r2SCAN+rVV10 run on C12H4Cl4S4 in P21/c finished: mean atomic volume = 14 Å3/atom [lab value: volume = 14.94 Å³/atom (123 K, diffraction)]
r2SCAN run on Mo3Si0.75Ga0.25 in Pm-3n, chemically disordered alloy finished: mean atomic volume = 15 Å3/atom
r2SCAN run on Y2Pd3AgAl4 in P-4m2 finished: mean atomic volume = 19 Å3/atom
r2SCAN+rVV10 run on C11H14ClN3O2S in P-1 finished: mean atomic volume = 10 Å3/atom
r2SCAN+rVV10 run on SnSbTe in P-3m1 finished: mean atomic volume = 33 Å3/atom
r2SCAN run on ScB2C in Pbam finished: mean atomic volume = 9 Å3/atom
r2SCAN run on TiIrZn2 in Pmmn finished: mean atomic volume = 14 Å3/atom
BLYP run on Cu3Au-type Pt3Sc finished: mean atomic volume = 17 Å3/atom [lab value: volume = 15.50 Å³/atom (diffraction)]
r2SCAN run on Al2Mg6Sr in P4/mmm, -0.75% biaxial strain parallel to (001) finished: mean atomic volume = 24 Å3/atom
TM run on Hg5MgS2Te4 in P3m1, +2.4% biaxial strain parallel to (0001) finished: mean atomic volume = 32 Å3/atom
PBEsol run on Zn2Hg3Te5 in R3m finished: mean atomic volume = 32 Å3/atom
LAK run on NbTaZr4Si4 in P4/m finished: mean atomic volume = 18 Å3/atom